DFT results

GW (G0W0 from r2SCAN) gives CdCl2-type cadmium bromide [R-3m] a calculated band gap of 4.85 eV. In experiments on CdBr2 (R-3m), the band gap is 4.5 eV.
DFT-HSE06 gives orthorhombic CaFr2Te2 [Ibam] a calculated band gap of 2.58 eV.
rVV10 predicts that monoclinic SnTiS2Se2 [Pm] has a calculated band gap of 0.00 eV.
DFT-HSE06 gives tetragonal InCuAg2Se4 [I-42m] a calculated band gap of 0.00 eV.
DFT-HSE06 predicts that CaCuO2 [P4/mmm] has a calculated band gap of 2.38 eV. Experimentally, CaCuO2 (P4/mmm) has a band gap of 1.5 eV.
DFT-HSE06 gives orthorhombic AgK2Sb [Cmcm] a calculated band gap of 1.69 eV.
DFT-HSE06 predicts that hexagonal Mg2Ba2GeSi [P-6m2] has a calculated band gap of 0.27 eV.
r2SCAN-L gives tetragonal Co4WTi5 [P4/mmm] a calculated band gap of 0.00 eV.
r2SCAN+rVV10 predicts that monoclinic HfTlS2Cl [P21/m] has a calculated band gap of 1.65 eV.
r2SCAN+rVV10 gives tetragonal CuCoNb2 [I4/mmm] (+3% [110] uniaxial strain) a calculated band gap of 0.00 eV.
DFT-HSE06 predicts that monoclinic ThAs8O18 [C2/c] has a calculated band gap of 5.49 eV.
DFT-r2SCAN predicts that orthorhombic Ca2Si3 [Immm] has a calculated band gap of 0.00 eV.
DFT-HSE06 gives B2 calcium oxide a calculated band gap of 4.42 eV. Measurements on CaO (Fm-3m) find a band gap of 6.9 eV (direct, from optical data).
DFT-HSE06 predicts that cubic Ta2Nb [Fd-3m] has a calculated band gap of 0.00 eV.
DFT-PBEsol predicts that monoclinic Pb4Al2Zr8YN4 [Pm] has a calculated band gap of 0.00 eV.
DFT-HSE06 predicts that C18H34Ge4S2 [P-1] has a calculated band gap of 3.18 eV.
DFT-HSE06 predicts that cubic GaInAs2 [Fd-3m] has a calculated band gap of 0.00 eV. As measured, Ga0.5In0.5As (alloy, F-43m) has a band gap of 0.72 eV (polycrystal, 300 K, direct, n = 5e16 to 2.5e18 cm-3, photoconductivity).
DFT-HSE06 gives AgScPaS4 [Imma] a calculated band gap of 1.51 eV.
DFT-HSE06 gives rhombohedral Mo4AlS8 [R3m] a calculated band gap of 1.00 eV.
r2SCAN+rVV10 gives orthorhombic PrFe(CN)6·4H2O [Cmcm] (remark: 4f levels left out) a calculated band gap of 0.81 eV.
DFT-HSE06 predicts that rhombohedral EuRbFr2Cl6 [R-3m] has a calculated band gap of 2.75 eV.
DFT-r2SCAN gives α-V2O5 [Pmmn] a calculated band gap of 2.20 eV. Experiment gives it an optical gap of 2.08 eV (orthorhombic Pmmn, powder, 300 K, UV-vis diffuse reflectance).
DFT-PBEsol predicts that the monoclinic Sc8C2N3(110) surface [C2/m] (d_slab = 16.6 Å) has a calculated band gap of 0.00 eV.
DFT-HSE06 gives monoclinic La2SrF8 [C2/m] a calculated band gap of 8.87 eV.